DFT results

* KBa2BiO [No. 63]: DFT-r2SCAN cell volume per atom 32.4 Å³ per atom
* La2CuNiO5 [C2/m]: DFT-r2SCAN cell volume per atom 12.9 Å³ per atom
* Eu3SnO [Pm-3m]: DFT-r2SCAN cell volume per atom 25.1 Å³ per atom
* wurtzite SiGe [P63mc]: DFT-PBEsol cell volume per atom 21.2 Å³ per atom
* Bi2Te [No. 164]: r2SCAN+rVV10 cell volume per atom 35.0 Å³ per atom
* Ca3LuGeSi5 [No. 38]: DFT-PBE cell volume per atom 21.0 Å³ per atom
* antifluorite sodium sulphide: DFT (LDA) cell volume per atom 21.8 Å³ per atom [experimental value: volume 23.39 Å³/atom (diffraction)]
* Rb [Im-3m]: SevenNet-0 (machine-learned potential) (remark: doubtful: the cell may not be fully relaxed) cell volume per atom 103.8 Å³ per atom [experimental value: volume 88.14 Å³/atom (77 K, diffraction)]
* Hf2Ti2Ag3 [No. 139]: DFT-r2SCAN cell volume per atom 18.6 Å³ per atom
* AuIn3 [No. 221]: DFT-r2SCAN cell volume per atom 25.0 Å³ per atom
* Mg4VO5 [No. 166]: DFT-r2SCAN cell volume per atom 9.4 Å³ per atom
* AlB2-type LuB2 [P6/mmm]: DFT-r2SCAN cell volume per atom 11.1 Å³ per atom [experimental value: volume 11.26 Å³/atom (diffraction)]
* Pt [Fm-3m], at 2.5 GPa: DFT-PBEsol cell volume per atom 14.9 Å³ per atom [experimental value: Pt (Fm-3m) at ambient pressure: volume 15.09 Å³/atom (diffraction)]
* DyNiB4 [No. 74]: DFT-PBE cell volume per atom 10.3 Å³ per atom
* K4Cr3Br7F6 [P-6]: r2SCAN+U cell volume per atom 23.6 Å³ per atom
* Ba2Mg12Ru3Sn2 [No. 166]: DFT-r2SCAN cell volume per atom 22.4 Å³ per atom
* KLiS [No. 216]: PET-OMAD-S (machine-learned potential) cell volume per atom 25.4 Å³ per atom
* CsPb3O6 [No. 162]: DFT-r2SCAN cell volume per atom 22.5 Å³ per atom
* L12 Pd3Pt: DFT-PBE cell volume per atom 15.5 Å³ per atom
* RbNaZn2P2 [No. 51]: rev-vdW-DF2 cell volume per atom 23.6 Å³ per atom
* LiMg [No. 187]: DFT-PBEsol cell volume per atom 21.0 Å³ per atom
* technetium tetrabromide [No. 13]: r2SCAN+rVV10 cell volume per atom 28.8 Å³ per atom [experimental value: TcBr4 (Pbca): volume 28.38 Å³/atom (157 K, diffraction)]
* Lu12Re3Ru4 [No. 174]: DFT-r2SCAN cell volume per atom 21.7 Å³ per atom
* cubic BAs [F-43m]: DFT-PBEsol cell volume per atom 13.7 Å³ per atom [experimental value: volume 13.63 Å³/atom (diffraction)]
* InAlP2 [No. 115], ε_biax = +1.6% in the (100) plane: DFT-PBEsol cell volume per atom 23.2 Å³ per atom
* zinc-blende GaP [F-43m], at 2 GPa: DFT-PBEsol cell volume per atom 19.7 Å³ per atom [experimental value: GaP (F-43m) at ambient pressure: volume 20.24 Å³/atom (diffraction)]
* LuMgIn2 [No. 123]: DFT-r2SCAN cell volume per atom 22.9 Å³ per atom
* rhodium metal: PET-OMAD-S (machine-learned potential) cell volume per atom 13.5 Å³ per atom [experimental value: volume 13.75 Å³/atom (diffraction)]
* aurostibite (gold diantimonide), at 8 GPa: PET-OMAD-S (machine-learned potential) cell volume per atom 22.9 Å³ per atom [experimental value: AuSb2 (Pa-3) at ambient pressure: volume 24.60 Å³/atom (diffraction)]
* ZrCu [No. 129]: rVV10 cell volume per atom 17.9 Å³ per atom
* CaCu2Zn3 [No. 191]: DFT-PBEsol cell volume per atom 15.8 Å³ per atom
* LiFePd2 [No. 123]: DFT-r2SCAN cell volume per atom 13.5 Å³ per atom